R-3m B13C2(0001) on Fm-3m K2SiF6(111) was studied in r2SCAN+rVV10 (remark: this method failed a lab check: work of separation), where its work of separation equals 0.28 J/m². V4Co5Sb5 (space group I-4, #82) (300 K) was studied in r²SCAN, where its frequency below which heat is carried (50%) equals 59 cm-1 and its frequency below which heat is carried (90%) equals 111 cm-1. Within rev-vdW-DF2, CdB2C8N8 (space group P-3m1, #164) is found to have a calculated smallest direct gap of 5.752 eV. Within r²SCAN, WMn3B4 (space group Pm, #6) is found to have a mean Bader charge (W) of 0.85 e, a mean Bader charge (Mn) of 0.72 e and a mean Bader charge (B) of -0.75 e. Ag2MgAsS4 (space group I-4, #82) was studied in r²SCAN, where its net magnetic moment equals 0.1 μB/atom. Within BEEF-vdW, Mn2FeCoC4 (space group I-4) is found to have a density of states within about 0.2 eV of the Fermi level of 0.410 states/eV per atom, a spin polarisation near the Fermi level of -87.38 % and a largest spin moment on one atom of 0.791 μB. Within r2SCAN+rVV10, the Mössbauer signal from 237Np nuclei in LiBiNpS4 (space group Imma, #74) is found to have an isomer shift against NpAl2 (Np) of -5 mm/s. Pd3Cu3Au2 (space group Pmmm, #47) was studied in r²SCAN, where its nearest neighbours (Cu–Au) equals 2.65 Å, its nearest neighbours (Pd–Cu) equals 2.69 Å and its nearest neighbours (Pd–Pd) equals 2.71 Å. A self-trapped hole (STH) in LaBiO4 (space group C2/c, #15) was studied in r²SCAN, where its trapping energy equals 0.57 eV, its level above valence band equals 1.51 eV and its distortion energy equals 0.94 eV. Cu4Cd2HfSnS8 (space group Amm2) was studied in HSE06, where its mean electron effective mass equals 0.23 m_e. RhF3 (space group R-3c, #167) was studied in r²SCAN, where its elastic constant (C11) equals 109 GPa, its elastic constant (C12) equals 26.7 GPa, its elastic constant (C13) equals 58.0 GPa, its elastic constant (C33) equals 121 GPa, its elastic constant (C44) equals 66.9 GPa and its elastic constant (C14) equals -30.3 GPa. Cs2MgH4 (space group Pnma, #62) was studied in r²SCAN, where its volume equals 23 Å³/atom. Experiment gives it a volume of 23.59 Å³/atom (diffraction). Within r²SCAN, Hf6ZnSe2 (space group P-62m, #189) is found to have a states at Fermi level with spin-orbit coupling of 0.41 per eV per atom. Within r²SCAN, ZnTeO4 (space group Pbcn, #60) is found to have a formation energy of -1.2 eV/atom. cubic PtSn2(110) grown on tetragonal PtS(110) was studied in r2SCAN+rVV10 (remark: this method failed a lab check: work of separation), where its work of separation equals 1.32 J/m². Within GGA-PBEsol, AgCoZnGa (space group F-43m) is found to have a lowest optical phonon at the zone centre (negative if imaginary) of 130.0 cm⁻¹.